DFT results

Formula, Symmetry, Functional, Bulk modulus [GPa], measured
LiUO3, R3c, r2SCAN+U, 92, -
orthorhombic Sr5CaAl2O8F2, Fmm2, r2SCAN, 103, -
cubic ZrAu2Al, Fm-3m, EAM (force field), 112, -
Pd4In3, R-3, r2SCAN, 126, -
orthorhombic Hf2ZrN, Pnna, r2SCAN, 147, -
monoclinic BaNi2Si2, C2/m, MACE-MPA-0 (machine-learned potential), 72, -
rhombohedral TiVC2, R-3m, r2SCAN, 293, -
tetragonal GdCoGe3, I4mm, SevenNet-l3i5 (machine-learned potential), 100, -
tetragonal KCo2S2, I4/mmm, r2SCAN, 53, -
orthorhombic MgSiN2, -, r2SCAN, 186, bulk modulus 184 GPa (powder)
tetragonal Ta2VO6, P42/mnm, r2SCAN+U, 206, -
La2CuInSe5, Pnma, r2SCAN, 69, -
orthorhombic MgNiIr, Cmcm, r2SCAN, 172, -
tetragonal Rb4SnGeSi2, I-4, r2SCAN+rVV10, 17, -
TbMnSi, Pnma, r2SCAN, 84, -
tetragonal Ta2VAu2, I4/mmm, r2SCAN, 206, -
AgIn, P21/m, r2SCAN, 65, -
MgMnV5O12, P1, r2SCAN+U, 90, -
triclinic Zn2MnSbO6, P1, r2SCAN+U, 177, -
triclinic VS2IBr, P-1, rVV10, 26, -
SrLa5Sb6, C2/m, r2SCAN+rVV10, 53, -
orthorhombic Ga2AlAsN2, C2221, PBEsol, 130, -
tetragonal CoPd2F6, P42/mnm, r2SCAN+U, 104, -
cubic Ca3Ag8, Im-3m, r2SCAN, 56, -